Crystal & Space group & measured & Theory & Result \\
\hline
thallium gadolinium telluride TlGdTe2 & R-3m & - & r2SCAN+rVV10 & largest spin moment within a sphere 7.03 μB \\
calcium bismuth chromium oxide Ca2BiCrO6 & P2_1/m & - & r2SCAN+U & largest spin moment within a sphere 2.44 μB; mean spin splitting in the top 1 eV of filled states 0.013 eV; mean spin splitting in the bottom 1 eV of empty states 0.026 eV; best other order less best altermagnet 0.4 meV per magnetic atom \\
Na2LiUO4 & I4/mmm & - & r2SCAN+U & largest spin moment within a sphere 0.84 μB \\
Ra2SrOsO6 & I4/m & - & r2SCAN & largest spin moment within a sphere 0.87 μB \\
GaTi4Te8 & F-43m & - & r2SCAN+rVV10 & largest spin moment within a sphere 0.76 μB; best other order less best altermagnet -41 meV per magnetic atom \\
CoAt2 & I-42d & - & r2SCAN+rVV10 & largest spin moment within a sphere 2.38 μB; mean spin splitting in the top 1 eV of filled states 0.028 eV; mean spin splitting in the bottom 1 eV of empty states 0.012 eV; best other order less best altermagnet 12 meV per magnetic atom \\
strontium nickel hafnium sulfide Sr2NiHfS5 & Cmc2_1 & - & r2SCAN & largest spin moment within a sphere 1.29 μB; best other order less best altermagnet -14 meV per magnetic atom \\
CuGdOSe & P4/nmm & - & r2SCAN & largest spin moment within a sphere 6.84 μB \\
barium strontium copper oxide BaSrCuO3 & C2/m & - & r2SCAN+U & largest spin moment within a sphere 0.52 μB \\
CrFeRuAl & Imm2 & - & r2SCAN & largest spin moment within a sphere 2.40 μB \\
thallium manganese indium iodide Tl3MnIn3I8 & R-3m & - & r2SCAN+U+rVV10 & largest spin moment within a sphere 4.66 μB \\
zirconium chromium zinc nitride Zr2Cr4Zn3N3 & C2/c & - & r2SCAN & largest spin moment within a sphere 2.37 μB; best other order less best altermagnet -2.8 meV per magnetic atom \\
Co-Pt-Cu compound CoPt4Cu & P4/mmm & - & r2SCAN & largest spin moment within a sphere 2.26 μB \\
lithium lead neptunium selenide Li2PbNpSe4 & P2/m & - & r2SCAN & largest spin moment within a sphere 3.08 μB \\
RbNpI2Br6 & P-1 & - & r2SCAN+rVV10 & largest spin moment within a sphere 2.40 μB \\
lithium manganese uranium sulfide Li3Mn2US6 & C2/m & - & r2SCAN & largest spin moment within a sphere 4.32 μB \\
Y3Mn2N6 & I4/mmm & - & r2SCAN & largest spin moment within a sphere 2.09 μB \\
iron oxide FeO & C2/c & FeO (Fm-3m): ordered moment = 4.03 μB (for Fe, for the composition Fe₀.₉₉O, at 8 K, by neutron diffraction, on a powder) & r2SCAN+U & largest spin moment within a sphere 3.39 μB \\
calcium iron vanadium oxide Ca3Fe4V6O24 & P-1 & - & r2SCAN+U & largest spin moment within a sphere 3.98 μB \\
Y5Co4 & C2/m & - & r2SCAN & largest spin moment within a sphere 1.45 μB \\